Calculations on free holes in CuAsO3 in R-3 with r2SCAN+SOC (remark: The undoped crystal's own electrons and holes change the coefficient by 10 μV/K or more up to 10²¹ per cm³ at 300 K, up to 10²¹ at 600 K and up to 10²¹ at 900 K, and the second set's often at heavier doping and lower temperature too. Those values, of which some even have their sign reversed, hang on the overlap, and on giving electrons and holes the same relaxation time. r2SCAN can close a real gap. HSE06 gives these bands a gap of 0.80 eV; The holes are so heavy that they may hop rather than move in bands, which the calculation assumes) yield a maximum PF/τ at room temperature of 0.46 ×10¹⁰ W/(m K² s). Calculations on ordered Sr0.25Ca0.75S in P4/mmm with DFT-PBEsol yield a lowest q = 0 optical phonon frequency ν_opt (minus sign if imaginary) of 73.04 cm⁻¹, a mean electronic dielectric constant ε∞ of 5.121, a mean phonon thermal conductivity κph at a temperature of 300 K of 10.88 W/(m·K), a lattice thermal conductivity perpendicular to the c axis at room temperature of 12.72 W/(m·K), a κL,c(300 K) of 7.179 W/(m·K) and an isotropic average of the lattice thermal conductivity tensor at room temperature in the absence of isotopic disorder of 11.16 W/(m·K). Calculations on R-3m RbHoO2(10-14) on Fd-3m Si(111) with r2SCAN+rVV10 with HSE06 band edges (remark: 4f levels left out) yield a VBO (RbHoO2 − Si) of -3.86 eV and a CBO (RbHoO2 − Si) of 0.0885 eV. Calculations on BaLaPd4In2 in P-6m2 with DFT-r2SCAN yield a cell volume per atom of 24 Å3/atom. Calculations on Bi2GaCa2 in Cmc21 with r2SCAN+rVV10 yield an electric field gradient Vzz at Ga of -4.24 ×10²¹ V/m², a quadrupole asymmetry parameter for gallium of 0.81, an absolute value of eQV_zz/h at the gallium nucleus of 17.6 MHz and a highest zero-field quadrupole resonance frequency of the Ga nuclei of 9.69 MHz. With HSE06+SOC, we obtain for an InAs/In0.25Al0.75As0.625Sb0.375 heterostructure, pseudomorphic on AlSb(001) a CBO (In0.25Al0.75As0.625Sb0.375 − InAs) of 1.03 eV, a VBO (InAs − In0.25Al0.75As0.625Sb0.375) of -0.0822 eV, a computed Eg(InAs) of 0.175 eV and a computed Eg(In0.25Al0.75As0.625Sb0.375) of 1.12 eV. With EAM (force field), we obtain for Cu3Ag5 in Amm2 a bulk modulus K of 114 GPa. With DFT-r2SCAN, we obtain for MgZn4Al2 in I4/mmm a hyperbolic bandwidth of 0.00 eV and an average imaginary part of the interband relative permittivity (800–2500 nm) of 81. Calculations on Sn3In12Mg in P4/mmm with DFT-r2SCAN yield a lightness in the CIE L*a*b* color space of 95, a CIELAB a* of 0.00, a CIELAB b* of 0.00 and a CIELAB chroma C* of 0.00. Calculations on Ni2La3 in R-3c with DFT-r2SCAN yield a density of states at the Fermi energy of 0.69 per eV per atom. Calculations on In2Hf4CP in P-3m1 with DFT-r2SCAN yield a Hf 5d orbital occupancy per atom of 3.0, a centre of gravity of the occupied Hf 5d states with respect to the Fermi energy of -2.71 eV, an In 5s orbital occupancy per atom of 1.2, a centre of gravity of the occupied In 5s states with respect to the Fermi energy of -5.41 eV, an In 5p orbital occupancy per atom of 2.2 and a centre of gravity of the occupied In 5p states with respect to the Fermi energy of -2.48 eV. Calculations on NbK5O5 in C2/c with DFT-HSE06 yield a computed bandgap energy of 4.2 eV. With DFT-r2SCAN, we obtain for IrRuLa2Ge4 in Amm2 a N_5d(EF) of La in states/(eV·La atom) of 0.61, a N_4f(EF) of La in states/(eV·La atom) of 0.083, a N_4d(EF) of Ru in states/(eV·Ru atom) of 0.93, a N_5d(EF) of Ir in states/(eV·Ir atom) of 0.47, a N_4s(EF) of Ge in states/(eV·Ge atom) of 0.029 and a N_4p(EF) of Ge in states/(eV·Ge atom) of 0.32. With r2SCAN with HSE06 band edges, we obtain for tellurium on the sulfur site (Te_S) in CuYTeS in P21/c (in the growth limit that most favours this defect) a formation energy at the VBM for charge state 0 of 0.57 eV. Calculations on Fe8La21C12Sb7 in Fm-3m with DFT-r2SCAN yield a dNN(Fe–C) of 1.91 angstrom, a dNN(La–C) of 2.57 angstrom, a dNN(La–Sb) of 3.29 angstrom, a shortest La–La distance of 3.64 angstrom and a shortest Sb–Sb distance of 3.76 angstrom. With DFT-r2SCAN, we obtain for neutral aluminum on the indium site (Al_In) (site 4 of 4) in ordered In0.8Al0.2P0.2As0.8 in Cm (relative to the pure elements, supercell of 30 atoms) an E_form of -0.5 eV. With evGW@r2SCAN, we obtain for ferroelectric TaLiO3 in R3c a computed bandgap energy of 6.1 eV. In the lab, it shows a band gap of 4.53 eV (powder, diffuse reflectance). With DFT-r2SCAN, we obtain for In2Nd2BaO7 in P42/mnm an average QTAIM charge of Ba of 1.56 e, an average QTAIM charge of Nd of 2.18 e, an average QTAIM charge of In of 1.93 e and an average QTAIM charge of O of -1.40 e. Calculations on IrNi2Cr in P42/mmc with DFT-r2SCAN yield a maximum local magnetic moment of 2.42 μ_B, a μ_0M_s of 0.00 T, a magnitude of the spin polarization at the Fermi level of 0.00 % and an energy change from FM to the most stable non-FM ordering of -7 meV per magnetic atom. With DFT-r2SCAN, we obtain for Mg2ScLa3 in Cmmm an average atomic basin volume of lanthanum from Bader analysis of 33.1 Å^3, an average atomic basin volume of scandium from Bader analysis of 32.0 Å^3 and an average atomic basin volume of magnesium from Bader analysis of 29.1 Å^3. With DFT-r2SCAN, we obtain for Al14Co16SiB in Amm2 a net spin moment of 0.0 μB per atom. With r2SCAN+rVV10 shifted to the HSE06 gap, we obtain for AgLuBaSe2S in Cmcm a computed optical absorption onset relative to Eg of 0.58 eV, an E_onset (direct absorption, α = 10/μm) of 3.79 eV, a coefficient of direct absorption for 589 nm light of 0.00 per μm and an ideal PCE at 0.5 μm absorber thickness (direct transitions only) of 6.3 %. With DFT-r2SCAN, we obtain for CuPtPd2 in Cmcm a net spin moment of 0.2 μB per atom. With DFT-r2SCAN, we obtain for Rh2NdP2 in P4/nmm a dNN(Rh–P) of 2.33 angstrom and a dNN(Nd–P) of 3.11 angstrom.